According to r2SCAN with HSE06 band edges, a native zinc interstitial (Znᵢ) in brannerite-type ZnV₂O₆ (in the growth limit that most favours this defect) (remark: further charges may be stable) has a formation energy at the VBM for charge state +2 of -3.12 eV and a formation energy at the VBM for charge state +1 of -0.61 eV.

At the r2SCAN+rVV10 level, monoclinic Mn₂HfSe₆ (space group #12) (calculated at 600 K) shows an a-axis κ_ph within one 100 nm crystallite of 0.78 W/m·K, a lattice thermal conductivity κ_L of an individual 100 nm crystallite along the b axis of 4.5 W/m·K and a κ_L ∥ c (within one 100 nm grain) of 1.3 W/m·K.

According to r2SCAN+rVV10, the (11-24) surface of YRh3 (space group P63/mmc) has a WF of 4.18 eV.

According to DFT-r2SCAN, orthorhombic LaNi₅Si₂ (space group #71) has a Bader partial charge averaged over La sites of 1.48 e, a Bader partial charge averaged over Ni sites of -0.38 e and a Bader partial charge averaged over Si sites of 0.20 e.

According to DFT-HSE06, trigonal Ta₃Mo₂CN₄ (space group #156) has an elastic modulus C33 of 873.6 GPa, an elastic modulus C44 of 229.1 GPa, a Poisson's ratio (Voigt–Reuss–Hill average) of 0.225, an isotropic aggregate V_P of 7.461 km s⁻¹, a shear sound speed (polycrystalline) of 4.444 km s⁻¹ and a θ_D from the mean sound velocity of 670.2 K.

According to DFT-r2SCAN, tetragonal RbCuF₅ (space group #123) has a ΔH_f of -1.88 eV per atom.

According to DFT-PBEsol, a neutral indium-on-arsenic antisite defect (In_As) (site 2 of 2) in monoclinic ordered In₀.₅Ga₀.₅P₀.₅As₀.₅ (space group #3) (24-atom cell, chemical potentials of the pure elements) (remark: doubtful) has an E_f of 1.98 eV.

At the DFT-r2SCAN level, orthorhombic Ho₃WB₇ (space group #63) shows a reflectance at 450 nm of 42 %, a reflectance at 550 nm of 42 %, a reflectance at 633 nm of 41 % and a reflectance at 650 nm of 41 %.

At the PET-OMat-S (machine-learned potential) level, trigonal CsMgSbCl₆ (space group #149) shows a ΔH_f of -1.67 eV per atom.

At the DFT-r2SCAN level, hexagonal BaNi₅ (space group #191) shows a per-atom electron population of the occupied Ba(5p) states of 5.9, a centroid of the occupied Ba 5p PDOS (E_F = 0) of -12.76 eV, a per-atom electron population of the occupied Ni(3d) states of 8.9 and a centroid of the occupied Ni 3d PDOS (E_F = 0) of -1.73 eV.

According to r2SCAN+rVV10, orthorhombic K₂NaAlAs₂ (space group #72) has a rate of change of the band gap with pressure of 189 meV/GPa, a calculated band gap volume deformation potential of -5.05 eV, a calculated direct band gap deformation potential ∂E_g,dir/∂ln V of -4.89 eV and a bulk modulus (K) of 26.7 GPa.

At the DFT-r2SCAN level, rhombohedral Gd₃YO₆ (space group #148) shows a mean free path above which phonons carry half of the heat at room temperature (Boltzmann transport, r²SCAN) of 111.8 nm and a Γ_4ph/Γ_total of heat-carrying phonons at room temperature (r2SCAN, BTE) of 2.6 %.

At the r2SCAN+rVV10 level, Ba2MgBiAs (space group Cmc21) shows a B_0 of 35 GPa.

At the rVV10 level, NiAs-type PtPb shows a lattice constant a of 4.440 Å and a unit-cell parameter c of 5.627 Å. In experiments on PtPb (P63/mmc), a = 4.26, c = 5.47 Å (B8_1).

According to DFT-r2SCAN, tetragonal SrMg₂AuGa (space group #107) has an imaginary part of the dielectric constant due to interband transitions at 3 eV of 5.9 and an imaginary part of the dielectric constant due to interband transitions at 5 eV of 4.5.

At the DFT-HSE06 level, monoclinic KCdFeCl₅ (space group #15) shows a max. abs. magnetic moment per Fe atom (within atomic spheres) of 3.51 μ_B.

At the DFT-r2SCAN level, half-Heusler NbCoGe (calculated at 300 K) shows a 3rd-order/2nd-order force ratio in percent for thermal displacements with classical statistics of 11, a percentage of the inverse lifetime of heat-carrying phonons due to four-phonon collisions of 4 and a percentage of lattice thermal conductivity from wave-like tunnelling of 0.00.

At the DFT-r2SCAN level, rhombohedral Mg₆Al₇ (space group #166) shows a ρλ along the worst axis of 15.0 ×10⁻¹⁶ Ω m².

At the r2SCAN+U level, rhombohedral LaCu₃AlTc₃O₁₂ (space group #148) shows a ΔH_f of -1.97 eV per atom.

According to SevenNet-0 (machine-learned potential), monoclinic LiY₂OsO₆ (space group #14) (remark: without LO-TO splitting) has a highest-frequency Γ mode without LO–TO splitting of 666 cm-1.

According to DFT-PBEsol, monoclinic In₃Ge₂Bi₂ (space group #12) has a density of electronic states g(E) within roughly 0.2 eV on either side of the Fermi level of 0.397 states/eV per atom, a Voigt–Reuss–Hill shear modulus of 7.98 GPa, a Hill-averaged Young's modulus of 22.43 GPa, a Poisson's ratio (Voigt–Reuss–Hill average) of 0.405, an isotropic aggregate V_P of 2.506 km s⁻¹ and a shear sound speed (polycrystalline) of 1.001 km s⁻¹.

At the DFT-r2SCAN level, Mg3Rh2In (space group Cmmm) shows a single-crystal elastic constant C44 of 89.1 GPa, a single-crystal elastic constant C55 of 66.3 GPa and a single-crystal elastic constant C66 of 0.8 GPa.

At the r2SCAN+rVV10 level, Ni2BiS (space group Fmm2) shows a density ρ of 8.64 g/cm³, an E_compound − E_competing phases of 58 meV atom⁻¹, a cohesive energy of 4.10 eV per atom and a DOS at E_F of 0.27 per eV per atom.

At the vdW-DF3-opt1 level, graphite (C) (space group #194) (+2% strain applied along the [11̄00] axis) shows a volume per atom of 8.8 Å³/atom. Experimentally, unstrained C (P63/mmc) has a volume of 8.82 Å³/atom (diffraction).

At the DFT-PBEsol level, hexagonal WMoTiC₃ (space group #174) (remark: without LO-TO splitting) shows a highest-frequency Γ mode without LO–TO splitting of 669 cm-1.

At the DFT-HSE06 level, tetragonal In₂CO (space group #122) shows a frequency of the lowest Γ-point optical mode (negative values denote imaginary frequencies) of 103.8 cm-1.

At the DFT-r2SCAN level, ScRuSi (space group P-62m) shows a root-mean-square Fermi velocity of 0.43 ×10⁶ m/s, a logarithmic average phonon frequency ω_log of 26 meV, a λ-weighted rms phonon frequency √⟨ω²⟩ of 30 meV, an EPC constant λ × second moment of the phonon energy ⟨ω²⟩ of 310 meV², an energy below which phonons contribute 50% of the EPC constant λ of 28 meV and a high-energy cut-off of the phonon spectrum of 55 meV.

According to DFT-r2SCAN, NbCuZnIn (space group Pmmm) has a ΔH_f of -0.06 eV per atom.

According to DFT-r2SCAN, Ag8BSe6 (space group Pmn21) has an electric field gradient V_zz at B of 0.21 ×10²¹ V/m², an EFG asymmetry parameter η at the B site of 0.86, a magnitude of the B quadrupole coupling constant of 0.209 MHz and a highest nuclear quadrupole resonance frequency of boron of 0.117 MHz.

According to DFT-r2SCAN, cubic TiFeCuAl (110) (space group #216) (slab thickness = 16.6 Å) (remark: doubtful: it includes the strain energy of another functional's geometry) has an E_surf of 2.07 J/m2.

At the DFT-HSE06 level, TlUSe2Cl (space group P21/m) shows a calculated direct gap E_g^dir of 2.46 eV.

According to DFT-r2SCAN, Sr3Rh4Ge4 (space group I-43m) has an imaginary part of the dielectric constant due to interband transitions at 3 eV of 8.2 and an imaginary part of the dielectric constant due to interband transitions at 5 eV of 6.0.